formula & symmetry & case & theory & remark & result & experiment \\
\hline
YMg2Pt & Cmcm & - & DFT (r2SCAN) & - & convex hull distance ΔE_hull 9 meV/atom; E_coh per atom 4.06 eV atom⁻¹; density of states at the Fermi level 0.52 per eV per atom; band-structure Sommerfeld coefficient γ_band 4.92 mJ/(mol K²); mass density 6.34 g cm⁻³; ΔHf (incl. SOC) -0.742 eV atom⁻¹ & - \\
CsCl-type RhGa & - & - & PBEsol+DMFT & - & γ 1.582 mJ/(mol K²) & - \\
NiZnAsBr & R-3m, rhombohedral & - & PET-MAD, harmonic, at constant volume, on a structure that the potential relaxed and DFT didn't & - & harmonic heat capacity at 298 K by a learned potential 94.4 J/(mol K) & - \\
amorphous Si23B12.4O64.6 & - & - & r2SCAN+rVV10 & a learned potential made the glass & phonon entropy at 300 K 1.67 k_B per atom; zero-point energy (ZPE) 113 meV/atom & - \\
Y2IrCu3Ge4 & P-4m2, tetragonal & - & DFT (r2SCAN) & - & convex hull distance ΔE_hull 75 meV/atom; E_coh per atom 4.81 eV atom⁻¹; density of states at the Fermi level 0.35 per eV per atom; band-structure Sommerfeld coefficient γ_band 8.2 mJ/(mol K²); mass density 8.32 g cm⁻³; ΔHf (incl. SOC) -0.549 eV atom⁻¹ & - \\
Sr2CrVO6 & Fm-3m & - & r2SCAN+U & - & vibrational entropy at 50 K 10 J/(mol K); vibrational entropy at 100 K 46 J/(mol K); vibrational entropy at 200 K 128 J/(mol K); vibrational entropy at 298 K 199 J/(mol K); vibrational entropy at 600 K 351 J/(mol K); vibrational entropy at 1000 K 473 J/(mol K) & - \\
Sr3Pd2Cu & Pnma, orthorhombic & - & DFT (r2SCAN) & - & convex hull distance ΔE_hull 18 meV/atom; E_coh per atom 3.35 eV atom⁻¹; density of states at the Fermi level 0.52 per eV per atom; band-structure Sommerfeld coefficient γ_band 7.38 mJ/(mol K²); mass density 5.37 g cm⁻³ & - \\
La4CoIn12 & Im-3m & - & DFT (r2SCAN) & - & convex hull distance ΔE_hull 30 meV/atom; E_coh per atom 3.43 eV atom⁻¹; density of states at the Fermi level 0.41 per eV per atom; band-structure Sommerfeld coefficient γ_band 16.3 mJ/(mol K²); mass density 7.62 g cm⁻³ & - \\
Ti2Tl & I4/mmm, tetragonal & - & PBEsol+DMFT & - & γ 7.284 mJ/(mol K²) & - \\
Na6O(SO4)2 & Fm-3m & - & DFT (r2SCAN) & - & vibrational entropy at 50 K 24 J/(mol K); vibrational entropy at 100 K 97 J/(mol K); vibrational entropy at 200 K 243 J/(mol K); vibrational entropy at 298 K 357 J/(mol K); vibrational entropy at 600 K 600 J/(mol K); vibrational entropy at 1000 K 801 J/(mol K) & - \\
FeCo8 & I4/mmm, tetragonal & uniaxial [100] strain of -0.8% & PBEsol+DMFT & - & γ 102.87 mJ/(mol K²) & - \\
hexagonal ZrO & - & - & DFT (r2SCAN) & - & V(300 K) 12.98 Å^3/atom; mass density at 300 K 6.86 g cm⁻³; static-lattice bulk modulus 210 GPa; bulk modulus (0 K) 205 GPa; bulk modulus (300 K) 203 GPa; Cp at 300 K 40.4 J/(mol K) & ZrO (Fm-3m): volume 12.33 Å³/atom (diffraction) \\
A15 Mo3Si & Pm-3n & - & PBEsol+DMFT & - & γ 4.924 mJ/(mol K²) & - \\
Ca3Ag4Ga2 & C2/m, monoclinic & - & DFT (r2SCAN) & - & convex hull distance ΔE_hull 50 meV/atom; E_coh per atom 2.95 eV atom⁻¹; density of states at the Fermi level 0.44 per eV per atom; band-structure Sommerfeld coefficient γ_band 9.45 mJ/(mol K²); mass density 5.63 g cm⁻³ & - \\
YAu2Zn6 & P4/mmm, tetragonal & - & DFT (r2SCAN) & - & convex hull distance ΔE_hull 55 meV/atom; E_coh per atom 2.53 eV atom⁻¹; density of states at the Fermi level 0.35 per eV per atom; band-structure Sommerfeld coefficient γ_band 7.47 mJ/(mol K²); mass density 9.52 g cm⁻³; ΔHf (incl. SOC) -0.345 eV atom⁻¹ & - \\
In7Ga2Bi2 & C2/m & - & DFT (r2SCAN) & - & convex hull distance ΔE_hull 113 meV/atom; E_coh per atom 2.38 eV atom⁻¹; density of states at the Fermi level 0.42 per eV per atom; band-structure Sommerfeld coefficient γ_band 10.9 mJ/(mol K²); mass density 7.78 g cm⁻³; ΔHf (incl. SOC) 0.083 eV atom⁻¹ & - \\
NbGe & Immm, orthorhombic & - & PBEsol+DMFT & - & γ 1.424 mJ/(mol K²) & - \\
TiIrPd & Cmcm, orthorhombic & - & DFT (r2SCAN) & - & convex hull distance ΔE_hull 104 meV/atom; E_coh per atom 6.00 eV atom⁻¹; density of states at the Fermi level 0.66 per eV per atom; band-structure Sommerfeld coefficient γ_band 4.68 mJ/(mol K²); mass density 13.04 g cm⁻³; ΔHf (incl. SOC) -0.688 eV atom⁻¹ & - \\
BaSrRhAs & Amm2, orthorhombic & - & r2SCAN+rVV10 & - & convex hull distance ΔE_hull 97 meV/atom; E_coh per atom 4.11 eV atom⁻¹; density of states at the Fermi level 0.09 per eV per atom; band-structure Sommerfeld coefficient γ_band 0.88 mJ/(mol K²); mass density 6.01 g cm⁻³ & - \\
Eu2FeVO6 & P2_1/c, monoclinic & - & r2SCAN+U & - & density of states at the Fermi level 0.97 per eV per atom; band-structure Sommerfeld coefficient γ_band 22.8 mJ/(mol K²); mass density 7.29 g cm⁻³ & - \\
Fr2S2 & Immm & - & r2SCAN+rVV10 & - & constant-volume heat capacity at 50 K 60.4 J/(mol K); constant-volume heat capacity at 100 K 80.8 J/(mol K); constant-volume heat capacity at 200 K 91.6 J/(mol K); constant-volume heat capacity at 298 K 95.6 J/(mol K); constant-volume heat capacity at 600 K 98.4 J/(mol K); constant-volume heat capacity at 1000 K 99.2 J/(mol K) & - \\
Ir2AuSn4 & R-3m, rhombohedral & - & DFT (r2SCAN) & - & convex hull distance ΔE_hull 9 meV/atom; E_coh per atom 4.63 eV atom⁻¹; density of states at the Fermi level 0.36 per eV per atom; band-structure Sommerfeld coefficient γ_band 5.95 mJ/(mol K²); mass density 11.79 g cm⁻³; ΔHf (incl. SOC) -0.236 eV atom⁻¹ & - \\
Mg2InTaO6 & R3, rhombohedral & - & DFT (r2SCAN) & - & constant-volume heat capacity at 50 K 21 J/(mol K); constant-volume heat capacity at 100 K 66 J/(mol K); constant-volume heat capacity at 200 K 146 J/(mol K); constant-volume heat capacity at 298 K 188 J/(mol K); constant-volume heat capacity at 600 K 231 J/(mol K); constant-volume heat capacity at 1000 K 242 J/(mol K) & - \\
Mn & P4_132, cubic & - & DFT (r2SCAN) & - & vibrational entropy at 50 K 1.8 J/(mol K); vibrational entropy at 100 K 8.4 J/(mol K); vibrational entropy at 200 K 21.1 J/(mol K); vibrational entropy at 298 K 30.1 J/(mol K); vibrational entropy at 600 K 46.9 J/(mol K); vibrational entropy at 1000 K 59.5 J/(mol K) & standard entropy 8.22 cal/(mol K) (β, 298 K) \\